Calculated properties

| Formula | Space group | System | Functional | Theoretical energy band gap [eV] | measured |
|---|---|---|---|---|---|
| CaMg3CdTe5 | R3m | - | r2SCAN | 2.11 | - |
| orthorhombic distrontium silicide | - | - | HSE06 | 0.79 | - |
| Ba2EuTaO6 | Fm-3m, cubic | - | r2SCAN | 0.55 | - |
| InGaAlP3 | P3m1, trigonal | +0.8% uniaxial strain along [0001] | GW (G₀W₀@PBE) | 1.83 | - |
| YScGaN3 | P3m1, trigonal | -0.75% biaxial strain in the (0001) plane | LDA | 0.67 | - |
| hcp elemental cadmium | - | +0.75% biaxial strain in the (10-10) plane | PBE | 0.00 | unstrained Cd (P63/mmc): band gap 0 eV (a metal, no gap) |
| BaPb2(AsO4)2 | R-3m, rhombohedral | - | HSE06 | 4.74 | - |
| marcasite-type ruthenium diarsenide | Pnnm, orthorhombic | - | GW (G₀W₀@LDA) | 0.78 | band gap 0.69 eV (powder, temperature-dependent resistivity) |
| tantalum dioxide bromide | Cmcm, orthorhombic | - | HSE06+D3 | 2.80 | - |
| K2Li2(SeO3)(SeO4) | Pc, monoclinic | - | r2SCAN | 4.21 | - |
| La2Ti2SiO9 | C2/m, monoclinic | - | DD-r²SCANH with spin-orbit coupling | 5.00 | - |
| Cs3NiGeO5 | Cc, monoclinic | - | r²SCAN+U | 1.68 | - |
| rock salt silver monochloride | Fm-3m, cubic | - | r2SCAN | 1.42 | band gap 3.2 eV (rock-salt, 300 K, indirect) |
| LiMgInTeO6 | R3, rhombohedral | - | HSE06 | 3.98 | - |
| BaRe2Ir4P2 | P4/mmm, tetragonal | - | r2SCAN | 0.00 | - |
| Ru3Pt | Pmm2, orthorhombic | - | PBE | 0.00 | - |
| YbAuCd | P-62m, hexagonal | - | r2SCAN | 0.00 | - |
| cubic dirubidium sulfide | - | - | HSE06 | 2.90 | - |
| ordered LiBr1.5Cl0.5O2 | P1, triclinic | - | r²SCAN+rVV10 | 1.69 | - |
| Ra2LaI2Br5 | P21/m, monoclinic | - | r²SCAN+rVV10 | 3.08 | - |
| Cs3OCl | Pnma | - | r²SCAN+rVV10 | 2.32 | - |
| zircon lutetium vanadate | - | - | PBE0 | 5.14 | band gap 3.8 eV (single crystal) |
| VWSi | F-43m, cubic | - | PBE | 0.00 | - |
| LiBaLaCl6 | P3 | - | HSE06 | 6.01 | - |